DFT results

| formula | space group | system | expt. | method | result |
|---|---|---|---|---|---|
| C14 Cr2Ti | P63/mmc | - | a = 4.9 Å (hP12) | PBE+D3 | a-axis lattice constant 4.830 Å; cell parameter along the c axis 7.736 Å |
| Ta3Co5 | Cmmm | - | - | GGA-PBEsol | a-axis lattice constant 6.885 Å; cell length b 7.731 Å; cell parameter along the c axis 3.829 Å; crystal density 13.65 g/cc; mean distance to the closest neighbouring atom 2.510 Å; average nearest-neighbor distance around Ta (CN = 12) 2.651 Å |
| BaSn2O3 | Pnna | - | - | r²SCAN | a-axis lattice constant 11.06 Å; cell length b 8.105 Å; cell parameter along the c axis 5.609 Å |
| Rh4BaSi4 | I4/m | Ge-on-Si substitution, 1 in every 12 substituted | - | r²SCAN | a-axis lattice constant 8.730 Å; cell parameter along the c axis 4.142 Å; average distance from the impurity site to the 6 nearest atoms 2.483 Å; change in cell volume per atom 0.676 % |
| Cu3Ir4 | R3 | at 5 GPa | - | r²SCAN | a-axis lattice constant 6.961 Å; cell parameter along the c axis 6.504 Å; crystal density 17.51 g/cc; mean distance to the closest neighbouring atom 2.601 Å; minimum first-shell distance around Ir 2.615 Å; maximum first-shell bond length around iridium 2.662 Å |
| AlWO4 | Cmmm | - | AlWO4 (C2/m): density = 7.69 g/cm³ (single crystal) | r²SCAN | a-axis lattice constant 6.341 Å; cell length b 6.644 Å; cell parameter along the c axis 2.830 Å; crystal density 7.655 g/cc; mean distance to the closest neighbouring atom 1.896 Å; average nearest-neighbor distance around W (CN = 6) 1.978 Å |
| Ag7Sn | Fm-3m | +1.5% biaxial strain in the (111) plane | - | r²SCAN | a-axis lattice constant 8.370 Å; crystal density 9.903 g/cc; mean distance to the closest neighbouring atom 2.933 Å; minimum first-shell distance around Ag 2.933 Å; maximum first-shell bond length around silver 2.985 Å; strain component in the direction normal to (111) -1.135 % |
| AgAu2Y3 | P4/mmm | - | - | r²SCAN | a-axis lattice constant 3.601 Å; cell parameter along the c axis 10.78 Å; crystal density 9.132 g/cc; mean distance to the closest neighbouring atom 3.099 Å |
| Al5NPAs3 | R3m | - | - | HSE | a-axis lattice constant 3.814 Å; cell parameter along the c axis 46.86 Å; crystal density 3.416 g/cc; mean distance to the closest neighbouring atom 2.264 Å; minimum first-shell distance around As 2.387 Å; maximum first-shell bond length around arsenic 2.443 Å |
| ordered Sn0.125Ge0.875 | Pm | - | - | r²SCAN | a-axis lattice constant 7.088 Å; cell length b 4.086 Å; cell parameter along the c axis 13.43 Å |
| Ni4Mn2PtFe | Amm2 | - | - | GGA-PBEsol | a-axis lattice constant 4.177 Å; cell length b 5.156 Å; cell parameter along the c axis 8.758 Å; crystal density 10.49 g/cc; mean distance to the closest neighbouring atom 2.499 Å; average nearest-neighbor distance around Ni (CN = 12) 2.552 Å |
| Al3Ga4P2As5 | Imm2 | - | - | HSE | a-axis lattice constant 3.970 Å; cell length b 3.970 Å; cell parameter along the c axis 39.27 Å; crystal density 4.274 g/cc; mean distance to the closest neighbouring atom 2.422 Å; minimum first-shell distance around P 2.388 Å |
| MgCa2Ba | - | (110) film, around 12 Å in thickness, indices relative to the ordered structure's axes | - | GGA-PBEsol | a-axis lattice constant 5.805 Å; cell length b 9.478 Å; mean distance to the closest neighbouring atom 3.465 Å; vertical distance between the top and bottom atoms 9.167 Å |
| CuAg2Co | P3m1 | Cd-on-Cu substitution (next to 3 Ag, 3 Co and 6 Cu), 8.33% Cd-doped | - | r²SCAN | a-axis lattice constant 2.753 Å; cell parameter along the c axis 26.67 Å; change in cell volume per atom 1.336 % |
| orthorhombic AlKO2 | - | - | a = 5.439, b = 10.924, c = 15.456 Å (300 K, diffraction, on the paper's own axes) | r²SCAN | a-axis lattice constant 5.418 Å; cell length b 10.88 Å; cell parameter along the c axis 15.47 Å; crystal density 2.856 g/cc; mean distance to the closest neighbouring atom 2.003 Å; minimum first-shell distance around O 1.755 Å |
| Zn3Cu2Sc2 | C2/m | Cd-on-Zn substitution (12-fold site), 1 in every 12 substituted | - | r²SCAN | a-axis lattice constant 9.062 Å; cell length b 4.132 Å; cell parameter along the c axis 6.445 Å; average distance from the impurity site to the 12 nearest atoms 2.876 Å; change in cell volume per atom 1.627 % |
| B5N4P | I-4 | - | - | HSE | a-axis lattice constant 6.019 Å; cell parameter along the c axis 3.806 Å; crystal density 3.398 g/cc; mean distance to the closest neighbouring atom 1.612 Å; minimum interatomic distance 1.584 Å |
| CIN | R3m | at 4 GPa | CIN (hexagonal, R3m) at ambient pressure: a = 6.87, c = 6.02 Å | HSE06+D3 | a-axis lattice constant 6.131 Å; cell parameter along the c axis 5.729 Å; crystal density 4.085 g/cc; mean distance to the closest neighbouring atom 1.435 Å; minimum first-shell distance around C 1.156 Å; maximum first-shell bond length around carbon 1.156 Å |
| orthorhombic AlGdO3 | - | Dy-on-Gd substitution, 25% Dy-doped | - | GGA-PBEsol | a-axis lattice constant 5.312 Å; cell length b 7.415 Å; cell parameter along the c axis 5.217 Å; average distance from the impurity site to the 8 nearest atoms 2.418 Å; change in cell volume per atom -0.340 % |
| pyrite-type PtAs2 | - | - | a = 5.968 Å (pyrite, 298 K, X-ray diffraction) | RPBE | a-axis lattice constant 6.095 Å |
| IrY3 | Cmcm | at 8 GPa | - | r²SCAN | a-axis lattice constant 3.829 Å; cell length b 11.58 Å; cell parameter along the c axis 8.771 Å; crystal density 7.839 g/cc; mean distance to the closest neighbouring atom 2.832 Å; minimum first-shell distance around Y 2.822 Å |
| AgSnBi | F-43m | Ca substituting for Ag, 1 in 8 | - | r²SCAN | a-axis lattice constant 6.985 Å; average distance from the impurity site to the 8 nearest atoms 3.192 Å; change in cell volume per atom 3.532 % |
| YLaPS | R3m | - | - | r²SCAN | a-axis lattice constant 4.087 Å; cell parameter along the c axis 20.18 Å |
| rhombohedral Al4C3 | - | biaxial ε_∥ = +1%, (10-10) plane | unstrained Al4C3 (D71, R-3m): a = 3.33, c = 24.94 Å, density = 2.95 g/cm³ | r²SCAN | a-axis lattice constant 3.331 Å; cell parameter along the c axis 25.17 Å; crystal density 2.944 g/cc; mean distance to the closest neighbouring atom 1.969 Å; minimum first-shell distance around Al 1.928 Å; maximum first-shell bond length around aluminum 2.186 Å |
| Li2PtSc | P4/mmm | at 10 GPa | - | r²SCAN | a-axis lattice constant 3.653 Å; cell parameter along the c axis 4.460 Å; crystal density 7.083 g/cc; mean distance to the closest neighbouring atom 2.583 Å |
| HgCN2 | P21/c | - | a = 5.552 Å (diffraction by Liu et al., on the paper's own axes) | rVV10 | a-axis lattice constant 5.533 Å; cell length b 7.096 Å; cell parameter along the c axis 6.874 Å; crystal density 6.345 g/cc; mean distance to the closest neighbouring atom 1.453 Å; β (conventional cell) 111.1 deg |
| Pd2Si | P-62m | - | a = 6.48, c = 3.42 Å (C22) | r²SCAN | a-axis lattice constant 6.460 Å; cell parameter along the c axis 3.518 Å |
| Sc4AsS3 | Cmmm | - | - | r²SCAN | a-axis lattice constant 7.478 Å; cell length b 10.57 Å; cell parameter along the c axis 3.740 Å; crystal density 3.940 g/cc; mean distance to the closest neighbouring atom 2.634 Å; average nearest-neighbor distance around S (CN = 6) 2.638 Å |
| Ba2YGaTe5 | Cmc21 | - | a = 4.441, b = 20.035, c = 14.053 Å (153 K, diffraction, on the paper's own axes) | HSE | a-axis lattice constant 4.475 Å; cell length b 20.453 Å; cell parameter along the c axis 14.206 Å |
| MnCdBr4 | R-3m | - | - | r²SCAN+rVV10 | a-axis lattice constant 3.916 Å; cell parameter along the c axis 37.72 Å |
| Sn2In4Au3 | P3m1 | - | - | r²SCAN | a-axis lattice constant 4.722 Å; cell parameter along the c axis 11.30 Å |
| YHfPt2 | P4/mmm | - | - | r²SCAN | a-axis lattice constant 3.318 Å; cell parameter along the c axis 7.185 Å; crystal density 13.81 g/cc; mean distance to the closest neighbouring atom 2.877 Å |